LiCo2P2 (I4/mmm); HSE06; formation energy per atom -0.50 eV per atom
cubic caesium cadmium chloride (#221); MS-PBEl; formation energy per atom -1.47 eV per atom; vs experimental value: CsCdCl3 (6-layer polytype, P63/mmc): formation enthalpy = -873 kJ/mol (powder, 298.1 K, solution calorimetry)
Zr2AgSi (P-1); r2SCAN; formation energy per atom -0.59 eV per atom
intermetallic Pt2CoAl3 (#123); r2SCAN; formation energy per atom -0.84 eV per atom
tantalum tungsten oxide (Ta2W2O11) (#166); r2SCAN+D4; formation energy per atom -2.67 eV per atom
Mg30ZnMnO32 (P4/mmm); r2SCAN+U; formation energy per atom -2.96 eV per atom
intermetallic TaPt4 (#87); r2SCAN; formation energy per atom -0.60 eV per atom
barium titanium oxide (Ba2Ti2O5) (#47); mBEEF (remark: doubtful: it includes the strain energy of another functional's geometry); formation energy per atom -3.13 eV per atom
tungsten molybdenum silicide (W2MoSi) (#131); LDA+SOC (remark: doubtful: it includes the strain energy of another functional's geometry); formation energy per atom -0.18 eV per atom
PbRh2S6 (P-31m); r2SCAN-L (remark: doubtful: it includes the strain energy of another functional's geometry); formation energy per atom -0.28 eV per atom
Al5P2As3 (#8); r2SCAN; formation energy per atom -0.68 eV per atom
zinc-blende gallium(III) phosphide (#216); r2SCAN; formation energy per atom -0.52 eV per atom; vs experimental value: formation enthalpy = -102.5 kJ/mol (cubic, 298 K)
BaCa2Sb2 (P-3m1); r2SCAN+rVV10; formation energy per atom -1.28 eV per atom
potassium gold thorium telluride (KAuThTe3) (#63); r2SCAN+rVV10; formation energy per atom -1.15 eV per atom
Ag2Ti(BF4)F7 (#81); r2SCAN+rVV10; formation energy per atom -2.55 eV per atom
praseodymium europium copper sulfide (PrEuCuS3) (#62); r2SCAN; formation energy per atom -1.91 eV per atom
intermetallic Ta3Nb2Au (#123); AM05; formation energy per atom -0.02 eV per atom
intermetallic NbRh3 (#221); PBEsol; formation energy per atom -0.55 eV per atom
niobium vanadium molybdenum boride (NbVMo2B4) (#38); r2SCAN; formation energy per atom -0.70 eV per atom
BeAl2SiP4 (#121); PBEsol; formation energy per atom -0.45 eV per atom
manganese aluminum germanide (Mn6AlGe) (#200); r2SCAN; formation energy per atom -0.10 eV per atom
YSi2NbO8 (#119); r2SCAN; formation energy per atom -3.16 eV per atom
barium bismuth tantalum oxide (Ba2BiTaO6) (#148); optB88-vdW; formation energy per atom -2.94 eV per atom
(Al0.875Co0.125)2O3 (#167), substitutionally disordered alloy; r2SCAN; formation energy per atom -3.05 eV per atom
intermetallic SrMgAg2Zn2 (#164); PBEsol; formation energy per atom -0.22 eV per atom
Na2In2GeSe6 (#9); RPBE; formation energy per atom -0.68 eV per atom
CsPbAsS4 (P21); r2SCAN+rVV10; formation energy per atom -0.69 eV per atom
intermetallic W2CoNi4Cu (#123); SevenNet-0 (machine-learned potential); formation energy per atom -0.04 eV per atom
TlAsSe2 (#14); vdW-DF-cx; formation energy per atom -0.22 eV per atom
lithium palladium hydride (LiPd3H4) (#66); r2SCAN; formation energy per atom -0.23 eV per atom
thallium mercury chloride (TlHg5Cl11) (#12); r2SCAN+rVV10; formation energy per atom -0.90 eV per atom
scandium nickel silicide (Sc4NiSi8) (#25); r2SCAN; formation energy per atom -0.58 eV per atom